Calculated properties

1. NaCaAlSi2O7 in Cmm2, #35: DFT (r2SCAN) ΔHf -3.1 eV/atom
2. brownmillerite Ca2Cr2O5: r²SCAN+U average volume of calcium atoms by Bader partitioning 11.6 Å3, average volume of chromium atoms by Bader partitioning 8.8 Å3, average volume of oxygen atoms by Bader partitioning 13.9 Å3
3. (1 2 3) ordered BeSn0.5Si0.5Sb2 surface in I-4, #82: DFT (r2SCAN) (remark: may be polar) surface energy per unit area 0.8 J m⁻²
4. RbYHgI6 in P312, #149: r²SCAN+rVV10 average partial charge on rubidium by Bader partitioning 0.84 e, average partial charge on yttrium by Bader partitioning 1.99 e, average partial charge on mercury by Bader partitioning 0.57 e, average partial charge on iodine by Bader partitioning -0.57 e
5. ordered TlSr0.5Ca0.5Cl3 in R3, #146: r²SCAN+rVV10 minimum Ca–Cl interatomic distance 2.70 angstrom, minimum Sr–Cl interatomic distance 2.84 angstrom, minimum Tl–Cl interatomic distance 3.17 angstrom
6. Rh2FeSi in P4/mmm: DFT (r2SCAN) minimum Rh–Si interatomic distance 2.46 angstrom, minimum Rh–Fe interatomic distance 2.70 angstrom
7. NaMn2H2Si3BO11 in P-1, (010) surface, ending in O over 2 O: r²SCAN+U surface energy per unit area 0.7 J m⁻²
8. Sn2VF8 in C2/m, #12: r²SCAN+U+rVV10 abs(m_spin) on V (SOC) 0.77 Bohr magnetons, net μ_spin (SOC) 1.00 μB per formula unit
9. Sc2Fe2In in C2/m, #12: DFT (r2SCAN) ρ 5.95 g/cm^3
10. RbCeNiF6 in P-31c, #163: r²SCAN+U electric field gradient Vzz at Rb -2.03 ×10²¹ V/m², rubidium electric field gradient (EFG) asymmetry parameter 0.00, Rb quadrupolar coupling constant CQ (absolute value) 6.54 MHz, highest ν_NQR(Rb) 3.27 MHz, electric field gradient Vzz at Ni 0.166 ×10²¹ V/m², nickel electric field gradient (EFG) asymmetry parameter 0.00
11. YScAg2 in P4/mmm, #123: hybrid DFT (HSE06) calculated band gap 0.0 eV
12. CaFeSi3 in I4mm, #107: DFT (r2SCAN) imaginary dielectric function ε2 (interband only) at 3 eV 12, imaginary dielectric function ε2 (interband only) at 5 eV 12
13. ordered Cs0.5Rb0.5GdTe2 in P-6m2, #187: r²SCAN+rVV10 minimum Gd–Te interatomic distance 3.13 angstrom, minimum Rb–Te interatomic distance 3.62 angstrom, minimum Cs–Te interatomic distance 3.77 angstrom
14. CoAg7 in I4/mmm, #139, on the lattice of CoPd7: DFT-PBEsol (remark: without LO-TO splitting) top zone-centre optical mode 252 1/cm
15. Mn5Ir in P4/mmm, #123: DFT-PBEsol (remark: doubtful) atomic volume 12 Å³ per atom
16. LaRu3B2 in P6/mmm: optB88-vdW electronic DOS in a window of about ±0.2 eV centered on the Fermi energy 0.660 states/eV per atom
17. Hf4RhGa in I422: DFT (r2SCAN) electric field gradient Vzz at Hf 12.9 ×10²¹ V/m², hafnium electric field gradient (EFG) asymmetry parameter 0.62, Hf quadrupolar coupling constant CQ (absolute value) 1051 MHz, highest ν_NQR(Hf) 216 MHz, electric field gradient Vzz at Rh -2.69 ×10²¹ V/m², rhodium electric field gradient (EFG) asymmetry parameter 0.00
18. ordered GeTe0.75Se0.25 in R3m, #160: r²SCAN + SOC (remark: The undoped crystal's own electrons and holes change the coefficient by 10 μV/K or more up to 10¹⁹ per cm³ at 600 K and up to 10²⁰ at 900 K, and the second set's often at heavier doping and lower temperature too. Those values hang on the gap, and on giving electrons and holes the same relaxation time. r2SCAN usually makes a gap too narrow. HSE06 gives these bands a gap of 0.42 eV) undoped thermopower at 300 K with ∇T along a 324 uV/K, undoped thermopower at 600 K with ∇T along a 202 uV/K, undoped thermopower at 900 K with ∇T along a 156 uV/K, undoped thermopower at 300 K with ∇T along c -56 uV/K, undoped thermopower at 600 K with ∇T along c 11 uV/K, undoped thermopower at 900 K with ∇T along c 23 uV/K
19. TaAsP in P2/c, #13, -0.8% uniaxial strain along [010]: r²SCAN-L atomic volume 17 Å³ per atom
20. AcFe2PaO8 in I-4m2, #119: r²SCAN+U largest spin magnetic moment in an atom-centered sphere 3.79 Bohr magnetons
21. Ti2PdAu2 in Cmcm, #63: DFT (r2SCAN) (remark: metallic, and in good metals electrons carry most of the heat) Pugh's ratio B/G 3.25, speed of sound (longitudinal) 4.30 km/s, shear-wave speed cs 2.01 km/s, Debye velocity 2.26 km/s, ΘD 265 K, minimum lattice contribution to the thermal conductivity 0.72 W m-1 K-1
22. CsSrMnS4 in P21/m, #11: r²SCAN+rVV10 distance to the convex hull 91 meV/atom, cohesion energy 3.98 eV/atom, ρ 3.50 g/cm^3
23. NH4Ga4F12 in P3m1: DFT (r2SCAN) atomic volume 11 Å³ per atom
24. TiP2S8 in P-4n2, #118: r²SCAN+rVV10 distance to the convex hull 0.0 meV/atom, cohesion energy 3.90 eV/atom, ρ 2.30 g/cm^3
25. PtSeTe on HfSe2: r²SCAN+rVV10 (remark: unreliable, as it has next to no gap) interlayer binding energy 14.28 meV/Å², d_int 3.613 angstrom, interface dipole Δ -0.15 eV
26. Na2NiPdH6 in Fm-3m: hybrid DFT (HSE06) calculated band gap 0.0 eV
27. Cs2CdV2O6Cl2 in Cm, #8: DFT (r2SCAN) phonon cutoff frequency 1026 1/cm, frequency of the uppermost LO branch as q → 0 1017 1/cm, average phonon wavenumber 292 1/cm, Debye temp. (from avg. phonon frequency) 559 K, width of the largest phonon bandgap 157 1/cm, phonon zero-point energy EZP 54.2 meV/atom
28. ordered Ba0.5Sr1.5Pb2Bi2S in Amm2, #38: hybrid DFT (HSE06) calculated minimum vertical band gap 0.297 eV
29. C10H10CoN12O2 in P21/c, #14: r²SCAN+rVV10 distance to the convex hull 246 meV/atom, cohesion energy 4.88 eV/atom, ρ 1.92 g/cm^3
30. (0001) PrPt4B surface in P6/mmm, #191: RPBE H adsorption energy (RPBE) -0.66 eV, S adsorption energy (RPBE) -2.046 eV, difference in energy of adsorption (H minus S) at the GGA-RPBE level 1.39 eV
31. Ag2FeSnS4 in Fmm2, #42: MACE-MPA-0 (machine-learned potential) atomic volume 23 Å³ per atom [experiment: Ag2FeSnS4 (I-42m): volume 22.57 Å³/atom (diffraction)]
32. NiNbO4 in I41md: r²SCAN+U 3d-projected electron count per Ni site in the occupied bands 8.0, centroid of the occupied Ni 3d PDOS (E_VBM = 0) -3.37 eV, 4d-projected electron count per Nb site in the occupied bands 2.4, centroid of the occupied Nb 4d PDOS (E_VBM = 0) -4.10 eV, 2p-projected electron count per O site in the occupied bands 4.9, centroid of the occupied O 2p PDOS (E_VBM = 0) -2.88 eV